[DFT (r2SCAN)] Y6Si2C (space group P21/c): shear modulus = 37.6 GPa, Young's modulus = 94.2 GPa, Poisson ratio = 0.25, density = 4.42 g/cm³, hydrostatic bulk modulus = 63.0 GPa, universal anisotropy index = 0.57
[DFT (r2SCAN)] MnAlSn (space group P4/nmm, tetragonal): shear modulus = 46 GPa, Young's modulus = 113 GPa
[DFT (r2SCAN)] BaMg₂In₂ (space group I4/mmm, tetragonal): shear modulus = 24.7 GPa, Young's modulus = 60.5 GPa, Poisson ratio = 0.23, density = 4.62 g/cm³, hydrostatic bulk modulus = 36.7 GPa, universal anisotropy index = 0.22
[DFT (r2SCAN)] Ba₂AgZn (space group P4/mmm, tetragonal): shear modulus = 13.4 GPa, Young's modulus = 33.8 GPa, Poisson ratio = 0.27, density = 5.47 g/cm³, hydrostatic bulk modulus = 24.1 GPa, universal anisotropy index = 0.04
[DFT (r2SCAN)] Mg3Os2O8 (space group C2/m): shear modulus = 56 GPa, Young's modulus = 149 GPa
[r²SCAN+rVV10] Ba₂GeTe₂S₂ (space group P2₁/m, monoclinic): shear modulus = 16 GPa, Young's modulus = 42 GPa
[r²SCAN+rVV10] ZnSnN₂ (space group Pmc2₁, orthorhombic): shear modulus = 70 GPa, Young's modulus = 182 GPa
[DFT (r2SCAN)] NiAuIn₂ (space group P3̄m1, trigonal): shear modulus = 27.7 GPa, Young's modulus = 76.0 GPa, Poisson ratio = 0.37, density = 10.2 g/cm³, hydrostatic bulk modulus = 97.1 GPa, universal anisotropy index = 2.1
[r²SCAN+rVV10] Hg₂PCl₂ (space group C2/m, monoclinic): shear modulus = 17.3 GPa, Young's modulus = 47.1 GPa, Poisson ratio = 0.37, density = 7.09 g/cm³, hydrostatic bulk modulus = 56.6 GPa, universal anisotropy index = 2.0
[DFT (r2SCAN)] NiPt2Zn3 (space group P4/mmm): shear modulus = 69.5 GPa, Young's modulus = 186 GPa, Poisson ratio = 0.34, density = 13.4 g/cm³, hydrostatic bulk modulus = 187 GPa, universal anisotropy index = 1.4
[r²SCAN+rVV10] TiGeSe₃ (space group Pnma, orthorhombic): shear modulus = 16.7 GPa, Young's modulus = 41.6 GPa, Poisson ratio = 0.25, density = 5.00 g/cm³, hydrostatic bulk modulus = 24.3 GPa, universal anisotropy index = 1.7
[DFT (r2SCAN)] Ba3NiRu2O9 (space group P63/mmc): shear modulus = 60 GPa, Young's modulus = 156 GPa
[DFT (r2SCAN)] Hf₃GaC₂ (space group P6₃/mmc, hexagonal): shear modulus = 130 GPa, Young's modulus = 311 GPa
[DFT (r2SCAN)] Ba₂OTe (space group P4/nmm, tetragonal): shear modulus = 17 GPa, Young's modulus = 44 GPa
[r²SCAN+U] NiSeO4 (space group Cmcm): shear modulus = 49 GPa, Young's modulus = 124 GPa
[DFT (r2SCAN)] K₂Li₃GaO₄ (space group P2₁/c, monoclinic): shear modulus = 39.3 GPa, Young's modulus = 97.9 GPa, Poisson ratio = 0.25, density = 3.16 g/cm³, hydrostatic bulk modulus = 63.5 GPa, universal anisotropy index = 0.26
[DFT (r2SCAN)] LaMg₂InGa (space group I4mm, tetragonal): shear modulus = 40.2 GPa, Young's modulus = 97.0 GPa, Poisson ratio = 0.21, density = 5.00 g/cm³, hydrostatic bulk modulus = 55.0 GPa, universal anisotropy index = 0.20
[DFT (r2SCAN)] Hf₆O (space group P3̄1m, trigonal): shear modulus = 78.7 GPa, Young's modulus = 198 GPa, Poisson ratio = 0.26, density = 13.3 g/cm³, hydrostatic bulk modulus = 136 GPa, universal anisotropy index = 0.14
[DFT (r2SCAN)] BaMg₅Al₂ (space group Immm, orthorhombic): shear modulus = 25.7 GPa, Young's modulus = 62.7 GPa, Poisson ratio = 0.22, density = 2.47 g/cm³, hydrostatic bulk modulus = 37.3 GPa, universal anisotropy index = 0.89
[DFT (r2SCAN)] MgGa₃Al₂ (space group Cmmm, orthorhombic): shear modulus = 17.8 GPa, Young's modulus = 48.9 GPa, Poisson ratio = 0.37, density = 4.62 g/cm³, hydrostatic bulk modulus = 64.5 GPa, universal anisotropy index = 0.30
[DFT (r2SCAN)] TiW₃ (space group Immm, orthorhombic): shear modulus = 94 GPa, Young's modulus = 251 GPa
[DFT (r2SCAN)] Y₂MgSn (space group P4/mmm, tetragonal): shear modulus = 30.3 GPa, Young's modulus = 76.9 GPa, Poisson ratio = 0.27, density = 5.04 g/cm³, hydrostatic bulk modulus = 55.6 GPa, universal anisotropy index = 1.6
[r²SCAN+U] MnF₂ (space group Fm3̄m, cubic): shear modulus = 37.3 GPa, Young's modulus = 101 GPa, Poisson ratio = 0.35, density = 4.46 g/cm³, hydrostatic bulk modulus = 116 GPa, universal anisotropy index = 2.6; vs experimental value: MnF2 (P42/mnm): shear modulus 30 GPa (single crystal, Voigt-Reuss-Hill average of measured single-crystal constants), density 3.98 g/cm³ (single crystal); MnF2 (rutile, P42/mnm): Poisson's ratio 0.343 (298 K, Hill average from single-crystal elastic constants, resonance), bulk modulus 88.3 GPa (single crystal, 293 K, from measured elastic constants, ultrasonic light diffraction)
[DFT (r2SCAN)] Ba4Sn3O10 (space group I4/mmm): shear modulus = 75.7 GPa, Young's modulus = 191 GPa, Poisson ratio = 0.26, density = 6.91 g/cm³, hydrostatic bulk modulus = 133 GPa, universal anisotropy index = 0.09